Simulation summary

HSE06 predicts that LiB3 (I4/mcm) has a calculated smallest direct band-gap energy Eg,dir of 1.43 eV. r2SCAN predicts that Au2HgIn2Sn (R3m) has a shear modulus G of 14 GPa and an E of 39 GPa. r2SCAN gives HfNF (Cc) a net magnetic moment μ of 0.00 μ_B/atom. PBEsol gives Na5AgTe3 (I-4m2) a mass density of 3.77 g/cm3. r2SCAN predicts that LiBrO3 (P213) has a formation energy per atom of -0.61 eV atom⁻¹. As measured, LiBrO3 (phase not stated) has a formation enthalpy of -356.4 kJ/mol (single crystal, 298 K). PBEsol predicts that D022 TaAl3 (I4/mmm) has a mass density of 6.978 g/cm3, a nearest-neighbor distance averaged over all atoms of 2.708 Å, a lattice parameter a of 3.829 Å, a c lattice constant of 8.500 Å and an average nearest-neighbor distance at the 12-coordinate Al site of 2.810 Å. In experiments on it, the density is 7.02 g/cm³ (given as specific gravity) and a = 3.841, c = 8.54 Å (293 K, diffraction). r2SCAN predicts that Mn2Mo3O8 (P3m1) has a formation energy per atom of -2.04 eV atom⁻¹. r2SCAN gives HfTi2C3 (P-3m1) a B0 of 253 GPa. HSE06@PBE predicts that BiPF10 (P-1) ((010) plane strained biaxially by +1%) has a calculated lowest direct bandgap of 3.926 eV. r2SCAN predicts that MnPd2Zn (I4/mmm) has a mass density of 9.61 g/cm3, an energy relative to competing phases of 3 meV atom⁻¹, an atomization energy per atom of 3.78 eV atom⁻¹ and a N(EF) of 0.15 per eV per atom. r2SCAN gives wurtzite ZnS ((0001) plane strained biaxially by +1.6%) a calculated lowest direct bandgap of 2.742 eV. As measured, unstrained ZnS (2H, P63mc) has a band gap of 3.91 eV (2 K, gap at Gamma). PBEsol gives Cd2SeTe (P3m1) (+1.6% biaxial strain in the (0001) plane) a lowest zone-center optical phonon frequency (negative if imaginary) of 29.87 cm-1. vdW-DF-cx predicts that BN (Fmm2) has an atomic volume of 8.9 Å³/atom. Measurements on BN (F-43m) find a volume of 5.91 Å³/atom (diffraction). r²SCAN+rVV10 gives infinite-layer SrFeO2 a DOS effective mass of electrons mde of 0.50 m_e, a m*e along the lightest axis of 0.15 m_e, an electron effective mass in the heaviest direction of 0.93 m_e, a vertical energy gap from the conduction band edge to the next band up of 1.34 eV, a hole density-of-states effective mass of 5.48 m_e and a hole effective mass in the lightest direction of 0.54 m_e. PBEsol gives half-Heusler ScAuSn (F-43m) an atomic volume of 22.0 Å³/atom. Measurements on ScAuSn (F-43m) find a volume of 22.04 Å³/atom (diffraction). r²SCAN+rVV10 predicts that CsMgInSb2 (I-4m2) has a formation energy per atom of -0.57 eV atom⁻¹.